In experiments on Pd5B2 (C2/c), the volume is 12.29 Å³/atom (diffraction). r2SCAN meta-GGA gives Pd5B2 (#15) a mean atomic volume of 12.4 Å3/atom.